Calculated properties

We ran r²SCAN on ordered Ta₀.₅Nb₀.₅Ge₂ [C2/m] and found that its λ at the reflectance dip is 610 nm and its dip reflectivity R_dip is 52 %.
In the lab, Co2TiSi (Fm-3m) shows a = 5.743 Å. When Co2TiSi [Fm-3m] is calculated with r2SCAN+rVV10, the lattice parameter along the a axis is 5.701 angstrom.
When NaNS₂O₄F₂ [P2₁/c] is calculated with r2SCAN shifted to the HSE06 gap, the RI at 589 nm (4° from the c axis) is 1.49, the refractive index at 589 nm for light polarized along b is 1.51 and the refractive index at 589 nm nearly normal to the bc plane is 1.56.
We ran HSEsol on skutterudite CoAs₃ and found that its aggregate shear modulus is 107 GPa, its isotropic Young's modulus is 255 GPa, its isotropic Poisson's ratio is 0.191, its stiffness matrix element C11 is 301 GPa, its stiffness matrix element C12 is 55.9 GPa and its stiffness matrix element C13 is 55.9 GPa.
We ran r²SCAN on FeRh6Ga [C2/m] (remark: metallic, and in good metals electrons carry most of the heat) and found that its B/G is 2.28, its longitudinal sound velocity is 5.82 km/s, its shear-wave speed cs is 3.06 km/s, its vm is 3.43 km/s, its θD is 427 K and its minimum lattice thermal conductivity is 1.2 W/(m·K).
When ordered MgMnS₁.₅Se₀.₅ [R3m] (in the Mg₂Cd₂S₃Se lattice) is calculated with rSCAN, the highest spin moment of any atom is 4.472 μB.
When Ti₂Ge₃C₅ [R3m] is calculated with DD-RSH-CAM, the calculated direct band gap is 2.332 eV.
When Ba2MgGe2O7 [P-421m] is calculated with r²SCAN, the 5p-projected electron count per Ba site in the occupied bands is 5.9, the occupied Ba 5p band center relative to the valence band maximum is -9.78 eV, the 4s-projected electron count per Ge site in the occupied bands is 0.5, the occupied Ge 4s band center relative to the valence band maximum is -6.09 eV, the 4p-projected electron count per Ge site in the occupied bands is 1.0 and the occupied Ge 4p band center relative to the valence band maximum is -3.09 eV.